Simulation summary

DFT-HSE06 run on orthorhombic CaMg₁₄FeO₁₆ (Pmmm, no. 47) finished: theoretical band gap = 3.36 eV
DFT-HSE06 run on C14H18Br4GeN2 (C2/m) finished: theoretical band gap = 2.94 eV
DFT-HSE06 run on CuMg14ZnO16 (P4/mmm) finished: theoretical band gap = 3.06 eV
r2SCAN0 run on tetragonal CdZnGeSe₄ (I-4, no. 82), (001)-plane biaxial strain: -4.5%, cell clamped out of plane finished: theoretical band gap = 2.86 eV
DFT-HSE06 run on Bi₁.₈₆₇Ga₀.₁₃₃Te₃ (R-3m, no. 166), random solid solution finished: theoretical band gap = 0.99 eV
TPSSh run on tetragonal SrNbNO₂ (I4cm, no. 108) finished: theoretical band gap = 2.15 eV [experiment: SrNbNO2 (alloy, I4/mcm): band gap 1.9 eV (optical absorption edge)]
DFT-HSE06 run on tetragonal MnHfN₂ (I4₁/amd, no. 141) finished: theoretical band gap = 0.00 eV
rev-vdW-DF2 run on hexagonal FeCuSi (P6₃/mmc, no. 194) (remark: not the ground state) finished: theoretical band gap = 0.00 eV
rSCAN run on rhombohedral In₃Al₂N₄Sb (R3m, no. 160) finished: theoretical band gap = 0.00 eV
DFT-HSE06 run on CaRuBN (P4/nmm) finished: theoretical band gap = 0.00 eV
DFT-r2SCAN run on orthorhombic SrAg₂In₅ (Immm, no. 71) finished: theoretical band gap = 0.00 eV
DFT-HSE06 run on Co2TiTe3 (P21/m) finished: theoretical band gap = 0.00 eV
DFT-r2SCAN run on monoclinic Pb₂UTeO₈ (P2₁/c, no. 14) finished: theoretical band gap = 2.04 eV
DFT-HSE06 run on Li4Ge3SiO10 (P1) finished: theoretical band gap = 5.79 eV
DFT-HSE06 run on monoclinic Cs₃CeF₇ (Cm, no. 8) finished: theoretical band gap = 5.14 eV
BEEF-vdW run on tetragonal ZrTi₇Au₂Ag₂ (I4mm, no. 107) finished: theoretical band gap = 0.00 eV